Computed values

formula, symmetry, system, functional, remark, result, experiment
Y6CoI10, P-1, -, r2SCAN+rVV10, -, mean Y Bader volume 17.2 Å³; mean Co Bader volume 33.5 Å³; mean I Bader volume 47.5 Å³, -
BaGe6N8, "Imm2, No. 44", conduction electrons, r2SCAN with spin–orbit coupling, -, thermopower at 900 K for a doping level of 1e+18 cm⁻³ -713 μV/K; thermopower at 900 K for a doping level of 1e+19 cm⁻³ -515 μV/K; thermopower at 900 K for a doping level of 1e+20 cm⁻³ -318 μV/K; thermopower at 900 K for a doping level of 1e+21 cm⁻³ -136 μV/K, -
francisite-type YCu3O2(SeO3)2Cl, -, -, r2SCAN, -, largest phonon frequency in the Brillouin zone 825 cm⁻¹; frequency of the highest longitudinal optical (LO) mode at the Γ point 825 cm⁻¹; average phonon frequency 332 cm⁻¹; T_D derived from the average phonon frequency 637 K; max. phononic bandgap width 58 cm⁻¹; ZPE 61.8 meV/atom, -
CaZrN2, "R-3m, No. 166", -, r2SCAN shifted to the HSE06 gap, -, n(E ⊥ c) at 589 nm 3.46; n_c(589 nm) 3.23, -
alpha-zirconium, "P63/mmc, No. 194", -, r2SCAN+D4, -, rigidity modulus 41 GPa; modulus of elasticity 108 GPa, "shear modulus 36.3 GPa (sound velocities), Young's modulus 94.5 GPa (hexagonal, 298 K)"
Ti3Pt2In3, "P-62m, No. 189", -, r2SCAN, -, unsigned quadrupole coupling constant (QCC) of In 170 MHz; maximum indium nuclear quadrupole resonance (NQR) frequency 28.3 MHz, -
LiMg2GaSe4, "Pmn21, No. 31", -, HSE06, -, calculated band gap E_g 3.49 eV, -
TaRhGa2, "P4/mmm, No. 123", -, r2SCAN, -, ε_2^inter(0.5 eV) 27; ε_2^inter(0.75 eV) 31; ε_2^inter(1 eV) 37; ε_2^inter(1.25 eV) 34; ε_2^inter(1.5 eV) 29; ε_2^inter(2 eV) 21, -
ZrTiInN(10-10) surface, "P-3m1, No. 164", "top layer In (out of ZrTiIn), then ZrTi (out of ZrTiIn) and 2 N", r2SCAN, -, E_surf 1.43 J/m², -
buetschliite (K2Ca(CO3)2), -, -, revTPSS, -, bulk modulus 41 GPa, "bulk modulus 46.9 GPa (single crystal, 295 K, single-crystal and powder synchrotron XRD in a diamond anvil cell)"
TaTi2Sn2Se10, "C2/m, No. 12", "two-dimensional crystal, 2-layer", r2SCAN+D3(BJ)-ATM, -, energy of cleavage 0.29 J/m², -
LiTiRhSi, F-43m, -, PET-OMAD-S (machine-learned potential), without LO-TO splitting, maximum zone-center phonon frequency (no LO-TO splitting) 456 cm⁻¹, -
AgCr2Se4, Fd-3m, at 300 K, r2SCAN, "metallic, and in good metals electrons carry most of the heat; the lattice part leaves out scattering by electrons, so may be too high", phonon thermal conductivity (κ_ph) 5.0 W/(m K); lattice thermal conductivity without isotope scattering 5.0 W/(m K); lattice thermal conductivity at a grain size of 100 nm 2.8 W/(m K); lattice thermal diffusivity 2.7 mm²/s; volumetric specific heat at constant volume 1.81 MJ/(m³ K); anharmonic phonon line width in % of frequency (heat-capacity-weighted average) 1.2, -
ordered Ge0.2Si0.8, "C2/m, No. 12", -, evGW0@r2SCAN, -, calculated lowest direct band-gap energy E_dir 1.465 eV, -
AlAu3O6, "C2/m, No. 12", -0.5% [010] uniaxial strain, r2SCAN, -, atomic volume 12.2 Å³/atom, -
NbVMo2, Imm2, -, PBEsol, -, atomic volume 15.2 Å³/atom, -
amorphous C56H21Si18N5 at 2.207 g/cm³, -, -, r2SCAN+rVV10, a learned potential made the glass, modulus of elasticity 169.247 GPa; mean coordination 3.460; average bond length 1.678 Å; formation energy 0.164 eV atom⁻¹; scalar pressure 0.098 GPa, -
La4PtAg3, "Pmm2, No. 25", -, r2SCAN, -, worst-axis resistivity scaling figure of merit ρ_0 × λ 20.9 ×10⁻¹⁶ Ω m², -
Co3RhO6, "R3, No. 146", -, DD-r2SCANH with spin-orbit coupling, -, calculated band gap E_g 1.89 eV, -
Sc2Zr2FeRuCo2, "I4mm, No. 107", "biaxially strained by +2.4% in the (001) plane, cell otherwise fixed", r2SCAN, without LO-TO splitting, maximum zone-center phonon frequency (no LO-TO splitting) 300 cm⁻¹, -
cubic La2O3(110)/orthorhombic Sc2Se3(001) heterointerface, -, -, r2SCAN+rVV10 with HSE06 band edges, -, hole barrier from La2O3 into Sc2Se3 -1.74 eV; electron barrier from Sc2Se3 into La2O3 1.92 eV, -
KHoBeF6, "P21/m, No. 11", -, r2SCAN, -, 3p-projected electron count per K site in the occupied bands 6.0; VBM-referenced center of mass of the occupied K 3p partial DOS -9.17 eV; 5d-projected electron count per Ho site in the occupied bands 1.0; VBM-referenced center of mass of the occupied Ho 5d partial DOS -2.20 eV; 2p-projected electron count per F site in the occupied bands 5.6; VBM-referenced center of mass of the occupied F 2p partial DOS -1.37 eV, -
KDyW2O8, "C2/c, No. 15", -, r2SCAN, 4f levels left out, calculated direct band gap 4.13 eV; bandgap calculated with spin–orbit coupling (SOC) 4.07 eV; calculated spin-orbit-corrected direct band-gap energy 4.08 eV, -
NbCu3, "Pm-3m, No. 221", -, rSCAN, -, density of electronic states g(E) within roughly 0.2 eV on either side of the Fermi level 1.637 states/eV per atom; average band velocity magnitude at E_F 2.098 10⁵ m/s, -